{"compound": "chalcopyrite MgSiP2", "system": "phosphorus monovacancy (V_P), defect formation energy minimized over growth conditions", "method": "r2SCAN with HSE06 band edges", "formation energy with Fermi level in mid gap [eV]": 2.62}
{"compound": "Ca2Ta2O7(110) covered by cubic HfO2(110)", "method": "r2SCAN+rVV10 with HSE06 band edges", "valence offset (film less substrate) [eV]": -1.35, "conduction offset (film less substrate) [eV]": 0.370}
{"compound": "vacancy-ordered double perovskite Cs2TeBr6", "system": "using the Cs2TeCl6 cell parameters", "method": "HSE06", "calculated band gap [eV]": 2.5, "observed": "unstrained Cs2TeBr6 (Fm-3m): optical gap 2.68 eV (powder, UV-visible absorption)"}
{"compound": "monoclinic Na2SbBr5", "space_group": "C2, no. 5", "method": "HSE06", "scattering efficiency of the strongest Raman line between 150 and 450 cm⁻¹ in HSE06 [10⁻⁹ per cm and steradian]": 2297.1, "scattering efficiency of all the Raman lines between 150 and 450 cm⁻¹, longitudinal ones aside, in HSE06 [10⁻⁹ per cm and steradian]": 3373.2, "share of the strongest Raman line between 150 and 450 cm⁻¹ in the spectrum's area, in HSE06 [%]": 45}
{"compound": "Th2Ni17-type Lu2Fe17", "space_group": "P63/mmc", "method": "r2SCAN", "mean Bader basin volume (Lu) [Å³]": 14.4, "mean Bader basin volume (Fe) [Å³]": 13.4}
{"compound": "ScWCr4", "space_group": "F-43m", "system": "neutral Cr vacancy, 24-atom cell, from the pure elements", "method": "LDA", "remark": "doubtful: it includes the strain energy of another functional's geometry", "formation energy [eV]": 3.4}
{"compound": "tetragonal AgIn3Sb2Te2", "space_group": "P-4m2, no. 115", "system": "+2% isotropic strain within the (001) plane", "method": "r2SCAN", "energy relative to the unstrained cell [meV/atom]": 4.220, "mean in-plane stress, positive in tension [GPa]": 0.919}
{"compound": "orthorhombic Na4VO4(OH)", "space_group": "Pnma, no. 62", "method": "r2SCAN", "rms displacement at 298 K (O, a) [Å]": 0.126, "rms displacement at 298 K (O, b) [Å]": 0.120, "rms displacement at 298 K (O, c) [Å]": 0.125, "rms displacement at 298 K (H, a) [Å]": 0.203, "rms displacement at 298 K (H, b) [Å]": 0.222, "rms displacement at 298 K (H, c) [Å]": 0.156}
{"compound": "orthorhombic CoPS", "space_group": "Pbca, no. 61", "system": "negative charge carriers (e⁻)", "method": "r2SCAN+SOC", "remark": "The undoped crystal's own electrons and holes change the coefficient by 10 μV/K or more up to 10¹⁸ per cm³ at 900 K, and the second set's often at heavier doping and lower temperature too. Those values hang on the gap, and on giving electrons and holes the same relaxation time. r2SCAN usually makes a gap too narrow. HSE06 gives these bands a gap of 1.88 eV", "Seebeck coefficient at 600 K (doping 1e+18 per cm³) [μV/K]": -746, "Seebeck coefficient at 600 K (doping 1e+19 per cm³) [μV/K]": -548, "Seebeck coefficient at 600 K (doping 1e+20 per cm³) [μV/K]": -354, "Seebeck coefficient at 600 K (doping 1e+21 per cm³) [μV/K]": -183}
{"compound": "La2Pd3PtZn4", "space_group": "P-4m2", "method": "r2SCAN", "states at the Fermi level per eV per atom of its element (La 5d)": 0.95, "states at the Fermi level per eV per atom of its element (La 4f)": 0.097, "states at the Fermi level per eV per atom of its element (Pd 4d)": 0.16, "states at the Fermi level per eV per atom of its element (Pt 5d)": 0.20, "states at the Fermi level per eV per atom of its element (Zn 3d)": 0.008}
{"compound": "monoclinic Y4Al2O9", "space_group": "P21/c, no. 14", "system": "zirconium dopant on an yttrium site (Zr_Y), 4e position (0.02, 0.1, 0.31), grown under conditions most conducive to this defect", "method": "r2SCAN with HSE06 band edges", "remark": "further charges may be stable", "formation energy with Fermi level in mid gap [eV]": -1.00}
{"compound": "monoclinic La2ThTaO6Cl3", "space_group": "Pm, no. 6", "method": "r2SCAN", "formation energy [eV/atom]": -3.5}